At the HSE06 level, MgCr2O4 in Cmcm shows a magnitude of the largest Cr magnetic moment within atomic spheres of 2.41 μ_B. As measured, MgCr2O4 (I41/amd) has an ordered moment of 2.08 μB (for Cr, neutron diffraction).